Within PBEsol+DMFT at 600 K, paramagnetic, monoclinic Cl₈Cr₂Se in C2/m, #12 (double counting: following, kelvin: 600) is found to have a gap of the paramagnet by DMFT of 1.6 eV, a paramagnet's largest lasting local moment along one axis by DMFT of 3.0 μB and a largest instantaneous local moment along one axis by DMFT of 3.22 μB.
Within r2SCAN meta-GGA, trigonal Br₄CdLu₂O₂ in P3̄m1, #164 is found to have a highest vibration at Γ, without the longitudinal shift of 544 cm⁻¹, a strongest Raman line between 120 and 400 cm⁻¹ of 150 cm⁻¹, a scattering efficiency of the strongest Raman line between 120 and 400 cm⁻¹ of 207.8 10⁻⁹ per cm and steradian, a scattering efficiency of all the Raman lines between 120 and 400 cm⁻¹, longitudinal ones aside of 234.8 10⁻⁹ per cm and steradian and a share of the strongest Raman line between 120 and 400 cm⁻¹ in the spectrum's area of 41 %.
An isolated sheet of hexagonal SeTeW in P6₃mc, #186 (3L) was studied in HSEsol, where its calculated band gap equals 0.63 eV.
Within HSE06 hybrid DFT, triclinic lead zinc indium fluoride (PbZnInF₇) in P1, #1 is found to have a calculated band gap of 5.75 eV.
As measured, ZnCO3 (R-3c) at ambient pressure has a volume of 9.39 Å³/atom (diffraction). smithsonite (zinc(II) carbonate) (at 5 GPa) was studied in GGA-PBEsol, where its volume equals 9.0 Å³/atom.
hcp Y in P63/mmc (+0.5% biaxial strain in the (0001) plane) was studied in GGA-PBEsol, where its density of states within about 0.2 eV of the Fermi level equals 1.931 states/eV per atom, its mean Fermi velocity equals 2.631 10⁵ m/s, its Drude plasma energy (mean over directions) equals 4.117 eV, its Drude plasma energy (in the basal plane) equals 3.456 eV, its Drude plasma energy (along c) equals 5.192 eV and its resistivity times mean free path, ρλ (mean over directions) equals 10.09 10⁻¹⁶ Ω m².
tetragonal lithium magnesium bromide (Li₂MgBr₄) in I4̄2m, #121 was studied in evGW0 from r2SCAN, where its least direct gap by evGW0 equals 7.87 eV.
Experiment gives In0.5Al0.5P (alloy, F-43m) a smallest direct gap of 2.61 eV (film, 6e+17 carriers per cm³, p-type cladding layer in laser structure, photoreflectance). CuPt-ordered In₀.₅Al₀.₅P in R3m, #160 was studied in GW (G₀W₀@PBE), where its calculated band gap equals 1.99 eV.
Experiment gives unstrained CaZn2Sb2 (P-3m1) a volume of 25.50 Å³/atom (diffraction). Within r2SCAN meta-GGA, trigonal calcium zinc antimonide (CaZn₂Sb₂) in P3̄m1, #164 (+1% (0001) biaxial strain) is found to have a volume of 25.8 Å³/atom.
Within WC, a (111) slab of cubic nickel in Fm3̄m, #225 (t_film = 8.0 Å) is found to have a density of states within about 0.2 eV of the Fermi level of 1.734 states/eV per atom, a spin polarisation near the Fermi level of -80.30 % and a largest spin moment on one atom of 0.689 μB.
As measured, unstrained BAs (F-43m) has a volume of 13.63 Å³/atom (diffraction). cubic BAs in F-43m (+1.6% biaxial strain in the (111) plane) was studied in GFN1-xTB (tight binding), where its volume equals 13.4 Å³/atom.
Ru2CuNi in P3m1 was studied in MACE-MPA-0 (machine-learned potential), where its elastic constant C44 equals 84.26 GPa, its Poisson's ratio (Hill average) equals 0.292, its longitudinal speed of sound in a polycrystal equals 5.729 km/s, its transverse speed of sound in a polycrystal equals 3.104 km/s and its elastic Debye temperature equals 440.5 K.
Within r2SCAN+rVV10, tetragonal intermetallic LiTl₃Bi in I4mm, #107 is found to have a width of the hyperbolic range of photon energy of 0.00 eV, a chroma C* of 0.00, a lightness L* of 89, a redness a* of 0.00, a yellowness b* of 0.00 and a least plasma energy over polarisations of 4.40 eV.
Within GGA-PBE, L12 scandium trialuminide is found to have a lowest optical phonon at the zone centre (negative if imaginary) of 231.3 cm⁻¹.
Zn2TeSe in P-4m2 was studied in Stillinger-Weber (force field), where its volume equals 25.6 Å³/atom.
Within HSEsol, tetragonal francium palladium chloride (Fr₂PdCl₄) in I4/mmm, #139 is found to have a formation energy of -1.55 eV/atom.
Within PET-OMAD-S (machine-learned potential), Zn4Se3O in P-43m is found to have a shear modulus (Hill average) of 31.13 GPa, a Young's modulus (Hill average) of 82.40 GPa, a highest zone-centre vibration of the computed cell of 364.5 cm⁻¹, an energy of mixing from ZnSe and ZnO in the F-43m structure of 97.87 meV/atom, a Poisson's ratio (Hill average) of 0.323 and a longitudinal speed of sound in a polycrystal of 4.637 km/s.
Within r2SCAN+rVV10, trigonal diyttrium dioxide sulfide is found to have a volume of 16.3 Å³/atom.
hexagonal phosphorus(III) iodide in P6₃, #173 was studied in HSE06 hybrid DFT, where its calculated least direct gap equals 2.75 eV.
Within r2SCAN+rVV10, rhombohedral intermetallic Gd₂Mg₃Au₅ in R3̄m, #166 is found to have a density of 11.30 g/cm³, a cohesive energy of 4.01 eV/atom and a states at Fermi level of 0.442 per eV per atom.
Within r2SCAN+rVV10, averaged at 300 K, tetragonal intermetallic YScAu₂Sn₂ in P4̄m2, #115 is found to have a mean hole mass of 0.45 mₑ.
cubic platinum bismuth sulfide (Pt₃Bi₂S₂) in I2₁3, #199 was studied in GGA-PBE, where its density equals 11.27 g/cm³, its energy above competing phases equals 15 meV/atom, its cohesive energy equals 4.31 eV/atom and its states at Fermi level equals 0.21 per eV per atom.
Within r2SCAN meta-GGA, tetragonal strontium manganese gallium germanide (SrMnGa₂Ge) in P4/nmm, #129 is found to have a formation energy of -0.50 eV/atom.
Within r2SCAN meta-GGA, NaCa2N in P63/mmc is found to have a phonon-limited resistivity at 300 K along the best direction of 5.18 μΩ cm, a ratio of the highest to the lowest resistivity by direction of 33.15, a phonon-limited resistivity at 77 K by Ziman's formula in r2SCAN of 1.09 μΩ cm, a rise of the phonon-limited resistivity with temperature at 300 K in r2SCAN of 0.38 % per K, a Drude lifetime of the electrons at 300 K in r2SCAN of 46.8 fs and a plasma energy in r2SCAN of 3.70 eV.
As measured, BaBiO3 (orthorhombic) has a density of 7.88 g/cm³. cubic barium bismuth oxide in Pm3̄m, #221 was studied in r2SCAN meta-GGA, where its density equals 7.85 g/cm³, its energy above competing phases equals 27 meV/atom, its cohesive energy equals 4.54 eV/atom and its states at Fermi level equals 0.16 per eV per atom.
Within r2SCAN meta-GGA, monoclinic B₆S₁₂SnSr₂ in Cc, #9 is found to have a volume of 22.6 Å³/atom.
ZrSi4GeN8 in I-4 (+0.8% biaxial strain in the (001) plane) was studied in mBJ, where its calculated band gap equals 3.48 eV.
Experimentally, KMnF4 (P21/c) has a volume of 14.23 Å³/atom (diffraction). KMnF4 in R-3 was studied in r2SCAN meta-GGA, where its volume equals 15.1 Å³/atom.
Within GGA-PBE, a (001) slab of monoclinic intermetallic W₂Mo₅ in C2/m, #12 (t_film = 10.3 Å) (remark: doubtful: it includes the strain energy of another functional's geometry) is found to have a surface energy of 3.35 J/m2.
Within r2SCAN meta-GGA, monoclinic cesium gallium oxide (CsGaO₂) in Cm, #8 is found to have a formation energy of -1.97 eV/atom.
monoclinic mercury chromium oxide (Hg₂CrO₄) in P2/c, #13 was studied in r2SCAN+rVV10, where its density equals 7.00 g/cm³, its energy above competing phases equals 30 meV/atom and its cohesive energy equals 3.59 eV/atom.
orthorhombic intermetallic CaNiAl₂ in Cmcm, #63 was studied in GGA-PBEsol, where its magnetic moment equals 0.00 μB/atom.